First-principles data

BeAg₂GeTe₄ (space group I4̄) | r²SCAN+rVV10 | average volume per atom 28.2 Å³/atom
CuLaBaSe₃ (space group Pnma) | r²SCAN+rVV10 | average volume per atom 27.6 Å³/atom
ordered Ta₀.₅Nb₀.₅MoB₂ (space group Amm2) | DFT-r2SCAN | average volume per atom 10.8 Å³/atom
GdNi4Sn (space group Cmmm) | HSE12 (remark: doubtful) | average volume per atom 16.2 Å³/atom
hexagonal WC (space group P-6m2) | HSE06+D3 | average volume per atom 10.1 Å³/atom; vs experimental value: volume = 10.38 Å³/atom (300 K, diffraction)
Ta₄Fe₆O₁₉ (space group P3̄1m) | DFT-HSE06 | average volume per atom 14.8 Å³/atom
Cu₃AsTe₄ (space group P4̄3m), 0.5 GPa | SevenNet-0 (machine-learned potential) | average volume per atom 27.2 Å³/atom
Al₂Fe₈Si (space group C2/m) | DFT-r2SCAN | average volume per atom 12.0 Å³/atom